Compound	Space group	Case	lab value	Functional	Remark	Result
wurtzite AlN	-	hafnium–hafnium defect pair (Hf_Al–Hf_Al)	-	PBE0	-	(2+/+) thermodynamic transition level above the valence band edge 3.97 eV; (+/0) thermodynamic transition level above the valence band edge 4.80 eV; acceptor ionization energy (0/−) 5.41 eV; (−/2−) thermodynamic transition level above the valence band edge 5.92 eV
Y3O2F5	Pnma	-	-	DFT (r2SCAN)	-	elastic modulus c44 33.7 GPa; elastic modulus c55 73.6 GPa; elastic modulus c66 51.2 GPa
Sr5B3O9F	#62	neutral fluorine monovacancy (V_F), in the fluorine-rich limit	-	DFT (r2SCAN)	-	formation energy of the unrelaxed defect 6.73 eV; Δμ_tot 1 Bohr magnetons
Au4Ba2GeSb3	#115	-	-	r2SCAN+rVV10	-	average Bader charge of Ba 1.33 e; average Bader charge of Au -0.75 e; average Bader charge of Ge 0.07 e; average Bader charge of Sb 0.09 e
LiMo2O5(AsO4)	Pmmn	holes	-	HSE06+SOC	-	largest ratio of power factor to scattering time at 300 K 14 ×10¹⁰ W/(m K² s); largest ratio of power factor to scattering time at 600 K 26 ×10¹⁰ W/(m K² s); largest ratio of power factor to scattering time at 900 K 30 ×10¹⁰ W/(m K² s)
Sn2RhNiSr	#129	-	-	DFT (r2SCAN)	-	elastic modulus c11 146 GPa; elastic modulus c12 56.2 GPa; elastic modulus c13 68.2 GPa; elastic modulus c33 125 GPa; elastic modulus c44 43.5 GPa; elastic modulus c66 47.2 GPa
tetragonal LaOF	#129	-	LaOF (phase not stated): density 6.02 g/cm³	DFT (r2SCAN)	-	energy above hull (E_hull) 0.0 meV atom⁻¹; cohesive energy of the solid 6.71 eV per atom; mass density 5.97 g/cm^3
chalcopyrite AlCuSe2	#122	-	static permittivity 8.28 (in the basal plane, polarised infrared reflectivity)	DFT (r2SCAN)	-	total (electronic + ionic) dielectric constant 8.9
NpPO4	#14	-	-	r2SCAN+U	-	magnitude of ms(Np) with SOC 3.41 Bohr magnetons; total spin magnetization with SOC 1.94 μB per formula unit
Ga3Ru2Mg3	#189	-	-	DFT (r2SCAN)	-	average volume per atom 16.3 Å³ per atom
tetragonal TiAlN2(001) [rock salt (100)]/monoclinic yttrium orthosilicate (10-1) interface	-	-	-	r2SCAN+rVV10 with HSE06 band edges	this method failed a lab check: a barrier's change between two metals on one substrate	n-type barrier height 1.92 eV; p-type barrier height 4.64 eV
CaYZnGaAs2O2	R3m	-	-	TASK	-	calculated TASK lowest direct band gap minus fundamental band gap 0.00 eV
Al2Zn3Cu4(10-10) surface	#164	7.2 Å thick film	-	hybrid DFT (HSE06)	doubtful: it includes the strain energy of another functional's geometry	γ_surf 1.18 J m⁻²
GaMnMo2N	#123	-	-	r2SCAN+SOC	-	local orbital moment on Mo for spin quantisation along the c axis 0.001 Bohr magnetons; orbital moment per Mn atom (M ∥ a) 0.038 Bohr magnetons
In2HgCu2S5	#8	electron transport	-	r2SCAN+SOC	The undoped crystal's own electrons and holes change the coefficient by 10 μV/K or more up to 10¹⁸ per cm³ at 300 K, up to 10¹⁹ at 600 K and up to 10¹⁹ at 900 K, and the second set's often at heavier doping and lower temperature too. Those values hang on the gap, and on giving electrons and holes the same relaxation time. r2SCAN can close a real gap	thermopower at 900 K for a doping level of 1e+18 cm⁻³ -64 μV K⁻¹; thermopower at 900 K for a doping level of 1e+19 cm⁻³ -77 μV K⁻¹; thermopower at 900 K for a doping level of 1e+20 cm⁻³ -74 μV K⁻¹
Rb2Ni(SO4)2·6H2O	#14	-	-	r2SCAN+U	without LO-TO splitting	ω_max(Γ) 3481 cm^-1